DFT results

Compound	Space group	System	experiment	Method	Remark	Result
Mn3Sn	Pm-3n	-	-	r²SCAN	-	N(E<sub>F</sub>) 0.63 per eV per atom
Sr<sub>2</sub>MgPt<sub>4</sub>Sb<sub>3</sub>	P-4m2, no. 115	121Sb Mössbauer parameters	-	r²SCAN	-	⟨δ⟩ relative to InSb 1.77 mm/s
Y<sub>3</sub>GaS<sub>6</sub>	R3, no. 146	-	Y3GaS6 (Cmc21): band gap 2.88 eV (powder, optical absorption edge)	r²SCAN	-	theoretical band gap 1.99 eV
YAu<sub>2</sub>Ga<sub>4</sub>	Pnma, no. 62	-	-	r²SCAN	-	Y-site V<sub>zz</sub> 3.59 ×10²¹ V/m²; η<sub>Q</sub>(Y) 0.42
SrPdAgSb<sub>2</sub>	P4/nmm, no. 129	-	-	r²SCAN	-	average net Bader charge per Sr atom 1.45 e; average net Bader charge per Pd atom -0.74 e; average net Bader charge per Ag atom -0.18 e; average net Bader charge per Sb atom -0.27 e
Sc<sub>2</sub>S<sub>3</sub>	P2<sub>1</sub>/m, no. 11	-	-	PET-OMat-S (machine-learned potential)	-	isotropic average of the lattice thermal conductivity tensor at 300 K 3.909 W/(m K); isotropic average of the lattice thermal conductivity tensor at 300 K in the absence of isotopic disorder 3.920 W/(m K)
MgSeO<sub>3</sub>	Pnma, no. 62	point defect V<sub>O</sub>, 8d: 0.18, 0.08, 0.36	-	HSE06	-	(+2/+1) defect level above the top of the valence band 1.40 eV; (+2/+1) defect level below the bottom of the conduction band 4.21 eV; (+1/0) defect level above the top of the valence band 1.97 eV; donor ionization energy (+1/0) 3.64 eV
rock-salt TaC	Fm-3m, no. 225	point defect In<sub>Ta</sub>, 1 in every 27 substituted	-	r²SCAN	-	density of electronic states g(E) within roughly 0.4 eV on either side of the Fermi level 0.270 states/eV per atom
Al<sub>3</sub>BAs<sub>4</sub>	Pmm2, no. 25	-	-	GGA-PBEsol	doubtful	static k value 12.3
Y5Ir19P12	P-62m	193Ir Mössbauer spectrum	-	r²SCAN	-	average isomer shift relative to Ir metal -0.82 mm/s
Sn<sub>2</sub>Ge<sub>2</sub>SSe<sub>3</sub>	R3m, no. 160	-	-	vdW-DF-cx	doubtful: it includes the strain energy of another functional's geometry	formation energy -0.39 eV atom⁻¹
Pd<sub>7</sub>Zn	I4/mmm, no. 139	-	-	r²SCAN	-	elastic tensor component C<sub>11</sub> 213 GPa; elastic tensor component C<sub>12</sub> 165 GPa; elastic tensor component C<sub>13</sub> 159 GPa; elastic tensor component C<sub>33</sub> 217 GPa; elastic tensor component C<sub>44</sub> 74.0 GPa; elastic tensor component C<sub>66</sub> 74.4 GPa